Computed values

| formula | space group | system | functional | result | experiment |
|---|---|---|---|---|---|
| orthorhombic SrUV2O6 | Pmn21 | - | the learned potential PET-OMATPES, at its own relaxed structure and not DFT's | MLIP-relaxed volume 11.84 Å3/atom; MLIP formation energy (MLIP-relaxed structures) -3.052 eV/atom; MLIP energy above competing phases (MLIP-relaxed structures) 17 meV atom⁻¹ | - |
| hexagonal Gd3Ir2In3Bi | P-6 | - | r²SCAN | maximum local magnetic moment 7.10 Bohr magnetons; magnetic polarization J 1.20 T; absolute DOS spin polarization at EF 11 %; FM stabilisation energy against the most favourable competing order 1 meV per magnetic atom | - |
| MoSb4 | P4/mcc | - | r2SCAN+rVV10 | cell volume per atom 25.8 Å3/atom | - |
| α-Sr2CrO4 | I4/mmm | u: 7.5, double counting: following, kelvin: 600 | PBEsol+DMFT at 600 K with U = 7.5 eV, paramagnetic | paramagnetic DMFT band gap 0.0 eV; DMFT mass enhancement 4.7; coefficient of the T-linear electronic heat capacity per formula unit in DMFT 105.0 mJ/(mol K²); largest persistent on-site moment along one axis in the paramagnetic DMFT solution 1.9 Bohr magnetons; largest instantaneous local magnetic moment along one axis from DMFT 2.32 Bohr magnetons | Sr2CrO4 (I4/mmm): band gap 0.3 eV (film, in-plane optical conductivity) |
| cubic Ba4SeO3 | Pm-3m | - | PBE | average electronic part of the relative permittivity 4.687; zero-frequency electronic refractive index (directional average) 2.165; birefringence (ne − no) 0.000 | - |
| orthorhombic LiInGeO4 | Imma | - | r²SCAN | calculated density 5.37 g/cc; formation energy ΔEcp relative to the most competing phases 69 meV atom⁻¹; E_coh 4.65 eV/atom | - |
| half-Heusler MgCuSb | - | - | r²SCAN | solar-weighted absorptance of a planar surface 57 %; quasi-static Q_LSPR (−ε1/ε2) at 633 nm 0.00; reflectance R at λ = 633 nm 44 %; visible light transmission (VLT) at 10 nm film thickness 24 %; polarization contrast in reflectance at 633 nm 0 points; ratio of the second-largest to the largest principal plasma energy 1 | - |
| hexagonal NbMoAlC | P-6m2 | - | SevenNet-0 (machine-learned potential) | lowest Γ-point phonon frequency excluding acoustic modes (imaginary reported as negative) 48.39 cm⁻¹ | - |
| tetragonal Na2HgO2 | I4/mmm | - | r²SCAN | formation energy from the elements -1.21 eV/atom | - |
| orthorhombic MgTiB4 | Pmmm | - | r²SCAN | calculated energy band gap 0.00 eV | - |
| LiZnP | F-43m | - | HSE06 | calculated Eg (direct) 2.51 eV; calculated density 3.64 g/cc; formation energy ΔEcp relative to the most competing phases -129 meV atom⁻¹ | - |
| L10 PtZn | - | under 7.5 GPa | optB88-vdW | lowest Γ-point phonon frequency excluding acoustic modes (imaginary reported as negative) 163.4 cm⁻¹ | - |
| tetragonal IrCuAl2 | P4/mmm | - | PBE | formation energy from the elements -0.57 eV/atom | - |
| B1 PbS | - | - | TASK | calculated Eg (direct) 1.260 eV | smallest direct gap 0.41 eV (rocksalt, 300 K, direct) |
| tetragonal LiZn2BO4 | I-42m | - | GW (G0W0 from r2SCAN) | calculated energy band gap 5.69 eV | - |
| hexagonal VN | P63/mmc | +1% biaxial (0001) strain at constant perpendicular cell length | PBEsol | DOS near EF (about ±0.2 eV) 0.412 states/eV per atom; mean Fermi speed 2.830 10⁵ m/s; energy relative to the unstrained structure 4.184 meV atom⁻¹; average in-plane stress (tensile positive) 8.040 GPa | - |
| rock-salt SrS | - | under biaxial strain of +3.6% in the (001) plane | PBEsol | Poisson's ratio (Hill) 0.199; aggregate compressional wave velocity VP 4.778 km/s; polycrystalline transverse sound velocity 2.928 km/s; elastic Debye temperature θD 316.1 K | - |
| Sn3ZnO4 | Pmm2 | - | r2SCAN+D3(BJ) | me* 0.47 m₀ | - |
| trigonal SrPb2Cl6 | P31m | - | vdW-DF-cx | calculated density 5.25 g/cc; formation energy ΔEcp relative to the most competing phases 5 meV atom⁻¹ | - |
| cubic Na4HI3 | Pm-3m | - | LDA | me* 0.39 m₀ | - |
| trigonal CoAgAl3 | P3m1 | in the unit cell of CoCuAl3 | PBEsol | DOS near EF (about ±0.2 eV) 0.245 states/eV per atom | - |
| tetragonal Na11Li2Bi | P4/mmm | - | r2SCAN, for the best-conducting or the mean polarisation | energy of the lowest-lying plasmon mode for the most conducting or the mean polarization 7.16 eV | - |
| rhombohedral Ti2PtNiSn2 | R3m | - | GW (G0W0 from PBEsol) | calculated Eg (direct) 1.241 eV | - |
| tetragonal MoCu | P4/nmm | - | LDA | cell volume per atom 13.3 Å3/atom | - |
| orthorhombic CdTlAs | Pnma | - | r2SCAN+rVV10 | calculated density 8.66 g/cc; E_coh 2.38 eV/atom | - |
| monoclinic CaSnI4 | P21/m | - | r2SCAN+rVV10, averaged at 300 K | mean hole effective mass mh* 3.91 m₀ | - |
| TlLu2CuS4 | R3m | - | r2SCAN+rVV10 | calculated density 7.10 g/cc; formation energy ΔEcp relative to the most competing phases 13 meV atom⁻¹; E_coh 5.12 eV/atom | - |
| triclinic MgGa2Te2Se2 | P1 | - | HSE06 | calculated energy band gap 2.48 eV | - |
| tetragonal Cs2MnF4 | I4/mmm | - | r2SCAN+U | calculated density 4.77 g/cc; formation energy ΔEcp relative to the most competing phases -14 meV atom⁻¹ | - |
| tetragonal LuOI | P4/nmm | - | HSE06 | net spin moment 0.00 Bohr magnetons per atom | - |
| rock-salt MgSe | Fm-3m | - | GW (G0W0 from PBE) | calculated energy band gap 2.89 eV | MgSe (zinc blende, F-43m): band gap 4.05 eV (300 K) |
| hexagonal K4ZnTlP3 | P-6 | - | r²SCAN | formation energy from the elements -0.35 eV/atom | - |